r²SCAN+rVV10 gives C8H8AgN3O3 (P-1) an electron density of states mass of 6.6 m_e, an effective density of conduction states at 300 K of 4.3e+20 per cm³, a distance to the next conduction band of 0.07 eV, a hole mass of 2.9 m_e, a hole density of states mass of 4.2 m_e and an effective density of valence states at 300 K of 2.1e+20 per cm³.
r2SCAN gives Cu3O3F (P-1, #2) a shear modulus of 33.7 GPa, a Young's modulus of 91.4 GPa, a Poisson ratio of 0.36, a density of 5.85 g/cm³, a hydrostatic bulk modulus of 95.5 GPa and a universal anisotropy index of 5.3.
r²SCAN+U predicts that Sr2YFeO5 (Cmc2_1, #36) has an elastic constant (C11) of 237 GPa, an elastic constant (C12) of 73.2 GPa, an elastic constant (C13) of 57.8 GPa, an elastic constant (C22) of 195 GPa, an elastic constant (C23) of 54.5 GPa and an elastic constant (C33) of 120 GPa.
r2SCAN gives SrZrPt2Ga2 (P-3m1, #164) an electrons per atom (filled shells, Ga 4p) of 2.5 and a band centre from the Fermi level (filled shells, Ga 4p) of -2.64 eV.
r2SCAN predicts that SrIr2Al9 (P6/mmm, #191) has a bulk modulus of 94 GPa.
r²SCAN with HSE06 band edges predicts that Yb on ZnSe(001) (remark: this method failed a lab check: a barrier's change between two contacts on one III–V crystal; this method failed a lab check: a barrier's change between two nitrides or other such compounds on Si or Ge) has an electron barrier of -0.13 eV and a hole barrier of 2.42 eV.
r2SCAN predicts that VMoGaC (P6_3mc, #186) has a states at the Fermi level per eV per atom of its element (V 3d) of 0.91, a states at the Fermi level per eV per atom of its element (Mo 4d) of 0.62, a states at the Fermi level per eV per atom of its element (Ga 4s) of 0.020, a states at the Fermi level per eV per atom of its element (Ga 4p) of 0.097 and a states at the Fermi level per eV per atom of its element (C 2p) of 0.046.
r²SCAN+rVV10 gives C18H10O4 (P-1, #2) an electron mass (at 4° from [111]) of 0.65 m_e, an electron mass (at 18° from [1−1−1]) of 3.0 m_e and an electron mass (at 14° from [01−1]) of 14 m_e.
r2SCAN gives CaPt6B3 (Cm, #8) an interband ε2 (0.5 eV) of 67, an interband ε2 (0.75 eV) of 72, an interband ε2 (1 eV) of 46, an interband ε2 (1.25 eV) of 38, an interband ε2 (1.5 eV) of 31 and an interband ε2 (2 eV) of 21.
r²SCAN+rVV10 gives CsRbPdH2 (R3m, #160) a volume of 29.8 Å³/atom.
r2SCAN gives BaLa2F8 (C2/m, #12) a hole mass (at 12° from c) of 1.3 m_e and a hole mass (at 12° from the normal to the bc plane) of 8.1 m_e.
HSE06 gives MgSiAs2(110)/AgGaS2(110), fit 2 (remark: this method missed its lab check) a valence offset (film less substrate) of 0.89 eV and a conduction offset (film less substrate) of 0.36 eV.
r²SCAN+rVV10 predicts that RbTlMnSe2 (C2/m, #12) has a net magnetic moment of 0.00 μB/atom.
r²SCAN+rVV10 predicts that a Ti3AlN(100)/TaN(11-20) (P-62m) stack has a shortest distance across of 2.08 Å.
r2SCAN gives Zr4Fe5Al (P4/mmm, #123) a mean Bader charge (Zr) of 1.22 e, a mean Bader charge (Fe) of -1.24 e and a mean Bader charge (Al) of 1.29 e.
HSE06 gives GaAl2N3 (Imm2) a theoretical band gap of 4.53 eV. When GaAl2N3 (alloy, P63mc) is measured, the band gap is 4.87 eV (film, optical transmittance and reflectance).